Computed values

Experimentally, C16H6F4N2O2 (P21/c) has a volume of 10.29 Å³/atom (100 K, diffraction). At the HSE06+D3(BJ) level, C16H6F4N2O2 [P21/c] shows an atomic volume of 10.5 Å3/atom. According to r2SCAN, Ba3Cu4Si4 [C2/m] has a Drude plasma energy ħΩ_p of 2.84 eV, a √⟨v_F²⟩ of 3.51 ×10⁵ m/s, a ρλ of 22.5 ×10⁻¹⁶ Ω m², an ω_p,min of 2.53 eV, a maximum plasma energy ħω_p of 3.37 eV and a ρ × λ (best axis) of 16.2 ×10⁻¹⁶ Ω m². At the r²SCAN+U level, Cs3Li2NpBr9 [P-3m1] shows an energy above the convex hull of 17 meV atom⁻¹ and a density ρ of 4.32 g/cm³. At the r²SCAN + SOC level, ErAlGe [Cmcm] (remark: The undoped crystal's own electrons and holes change the coefficient by 10 μV/K or more up to 10²¹ per cm³ at 300 K, up to 10²¹ at 600 K and up to 10²¹ at 900 K, and the second set's often at heavier doping and lower temperature too. Those values hang on the overlap, and on giving electrons and holes the same relaxation time. r2SCAN can close a real gap) shows an intrinsic Seebeck coefficient along the c axis at 300 K of 0 μV/K, an intrinsic Seebeck coefficient along the c axis at 600 K of -1 μV/K and an intrinsic Seebeck coefficient along the c axis at 900 K of -3 μV/K. According to r2SCAN, a (100) slab of KSb4F13 [I-4] (outermost layer F, subsurface F, Sb and F) has a surface energy γ of 0.21 J/m^2. According to r²SCAN + SOC, holes in ZrTi2N4 [Cmcm] (remark: The undoped crystal's own electrons and holes change the coefficient by 10 μV/K or more up to 10²¹ per cm³ at 300 K, up to 10²¹ at 600 K and up to 10²¹ at 900 K, and the second set's often at heavier doping and lower temperature too. Those values hang on the overlap, and on giving electrons and holes the same relaxation time. r2SCAN can close a real gap. HSE06 gives these bands no gap) has a Seebeck coefficient at 600 K and a carrier concentration of 1e+18 cm⁻³ of 3 μV/K, a Seebeck coefficient at 600 K and a carrier concentration of 1e+19 cm⁻³ of 4 μV/K, a Seebeck coefficient at 600 K and a carrier concentration of 1e+20 cm⁻³ of 6 μV/K and a Seebeck coefficient at 600 K and a carrier concentration of 1e+21 cm⁻³ of 31 μV/K. According to r²SCAN+rVV10, Ca6AuBi5 [Cmmm] has an interband ε_2 at 0.5 eV of 12, an interband ε_2 at 0.75 eV of 12, an interband ε_2 at 1 eV of 13, an interband ε_2 at 1.25 eV of 25, an interband ε_2 at 1.5 eV of 21 and an interband ε_2 at 2 eV of 10. According to r²SCAN+rVV10, C18H14ClNO3 [P21] has an energy above the convex hull of 234 meV atom⁻¹, a cohesive energy E_c of 5.21 eV per atom and a density ρ of 1.51 g/cm³. At the r2SCAN level, BiMgRuO6 [P-31c] shows a Curie-Weiss temperature θ_CW of -576 K. According to r2SCAN, ScRh6Ir [Fm-3m] has a 3d-projected local density of states at the Fermi level per eV per scandium atom of 0.14, a 4d-projected local density of states at the Fermi level per eV per rhodium atom of 0.80 and a 5d-projected local density of states at the Fermi level per eV per iridium atom of 0.91. At the MS1 level, VSeS [P3m1] (3 + 3 superlattice) shows a magnetic moment per atom of 0.34 μ_B/atom. According to HSEsol, monoclinic AlNbO4 has a theoretical VBM–CBM gap of 5.05 eV. According to r²SCAN+rVV10, K2U2HfS6 [C2/m] has a 6d-projected local density of states at the Fermi level per eV per uranium atom of 0.022, a 5f-projected local density of states at the Fermi level per eV per uranium atom of 0.34, a 5d-projected local density of states at the Fermi level per eV per hafnium atom of 0.023 and a 3p-projected local density of states at the Fermi level per eV per sulfur atom of 0.014. According to r2SCAN, Y2Fe2CP2 [C2/m] has a mean Bader charge on yttrium atoms of 1.75 e, a mean Bader charge on iron atoms of 0.35 e, a mean Bader charge on carbon atoms of -1.57 e and a mean Bader charge on phosphorus atoms of -1.32 e. According to r²SCAN+rVV10, Sr2ZnP2 [Ibam] (at 600 K) has an upper cut-off frequency enclosing 50% of the integrated spectral thermal conductivity κ(ω) of 45 cm⁻¹ and an upper cut-off frequency enclosing 90% of the integrated spectral thermal conductivity κ(ω) of 124 cm⁻¹. According to r²SCAN with HSE06 band edges, F on O's site in Y3CuO6 [P-1] (site 2i at 0.48 0.74 0.98, in equilibrium with the phases into which the crystal would decompose) (remark: further charges may be stable) has a ΔH_f (E_F = E_VBM + E_g/2) of 0.01 eV.